DFT results

| compound | space group | system | functional | remark | calculated bandgap [eV] | experiment |
|---|---|---|---|---|---|---|
| Na2IrH5 | Pnma | - | HSE06 | - | 4.09 | - |
| AuCd8In15Ge8As32 | I-4 | - | HSE06 | - | 0.00 | - |
| HoN | Fm-3m | at the r2SCAN geometry | PBEsol-1/2 | 4f levels left out | 1.98 | HoN (Fm-3m): smallest direct gap = 1.48 eV (film, optical spectroscopy) |
| RbDyO2 | R-3m | - | HSE06 | - | 0.00 | - |
| ZnBi2O6 | P-31m | - | HSE06 | - | 1.42 | ZnBi2O6 (trirutile, P42/mnm): band gap = 1.53 eV |
| Pb4MgO5 | I-4 | - | HSE06 | - | 0.88 | - |
| Sc6Sn2CO | Fm-3m | - | r2SCAN | - | 0.00 | - |
| Ir2Rh | Immm | - | BEEF-vdW | - | 0.00 | - |
| C10H4Br2N4S4 | P2_1/c | at p = 3 GPa | LDA | - | 1.18 | - |
| ordered In0.6Al0.4P0.6Sb0.4 | R3m | - | HSEsol | - | 0.23 | - |
| ordered BaSe0.25Te0.75 | Pmmm | biaxially strained by -2.4% in the (001) plane | HSE06 | - | 2.23 | - |
| Er5Ru2O12 | C2/m | - | HSE06 | 4f levels left out | 2.32 | - |
| NaFeO2 | Pna2_1 | - | r2SCAN+U | - | 3.57 | - |
| KInBiSb2P | Pnma | - | r2SCAN | - | 0.60 | - |
| Au3TeO3F3 | R3 | at the lattice parameters of Ag3TeO3F3 | r2SCAN | doubtful | 0.00 | - |
| CoMn2TiO6 | R3 | - | r2SCAN+U | - | 0.91 | - |
| ordered Hg0.25Zn0.75S0.25Te0.75 | R3m | biaxially strained by -0.75% in the (0001) plane | HSE06 | - | 0.51 | - |
| EuNiGeSi | Cmcm | - | HSE06 | - | 0.00 | - |
| CuSeO4 | P2_1/m | - | HSE06 | - | 3.81 | - |
| KCu2PdBr8 | P-1 | - | HSE06 | - | 0.37 | - |
| KAsOF4 | P21/c | - | HSE06 | - | 6.40 | - |
| MnFeS3 | P2_1/m | - | HSE06 | - | 0.13 | - |
| Ge2As2S7 | Pna21 | - | HSE06 | - | 3.34 | - |
| TiNbS4 | C2/m | - | r2SCAN+rVV10 | - | 0.00 | - |
| Al2Co3RhNi2 | Fmmm | - | N12 | - | 0.00 | - |
| LaBO3 | Pnma | - | HSE06+D3 | - | 6.80 | - |
| NH4CuCl3 | P-4m2 | - | HSE06 | - | 0.00 | - |
| SrAg2TiF8 | P2/m | - | HSE06 | - | 3.45 | - |
| (H3O)UO2(HSeO3)(SeO4) | P2_1/c | - | r2SCAN+rVV10 | - | 2.79 | - |
| BiGeO4 | P2/c | - | r2SCAN+rVV10 | - | 0.00 | - |
| CeNiPaS4 | P-1 | - | r2SCAN | - | 0.07 | - |
| Ba4TeSI2 | Cmmm | - | PBEsol | - | 0.00 | - |